Sc3FeC4 (Immm, Z = 2, 293 K, diffraction) was studied experimentally, and its volume of the conventional unit cell equals 179 Å³.
SiH12C2N6F6 (C2/m, 54 atoms per cell, 293 K, diffraction) was studied experimentally, and its volume of the conventional unit cell equals 513 Å³.
LiCaAlF6 (colquiriite, P-31c, 18 atoms per cell) was studied experimentally, and its volume of the conventional unit cell equals 211 Å³.
Dy2S3 (Pnma, 20 atoms per cell, diffraction) was studied experimentally, and its volume of the conventional unit cell equals 428 Å³.
ZnCr2O4 (I41/amd, 28 atoms per cell, 6.9 K, synchrotron X-ray powder diffraction) was studied experimentally, and its volume of the conventional unit cell equals 288 Å³.
InH3C2O5 (I-42d, 88 atoms per cell, 298 K, diffraction) was studied experimentally, and its volume of the conventional unit cell equals 938 Å³.
GdMnB4 (Pbam, Z = 4, diffraction) was studied experimentally, and its volume of the conventional unit cell equals 237 Å³.
As measured, MnSbS2Br (C2/m, Z = 4, diffraction) is found to have a volume of the conventional unit cell of 468 Å³.
As measured, NaBe2BO3F2 (C2, Z = 8, diffraction) is found to have a volume of the conventional unit cell of 768 Å³.
As measured, Pu5Ir3 (I4/mcm, 32 atoms per cell, diffraction) is found to have a volume of the conventional unit cell of 694 Å³.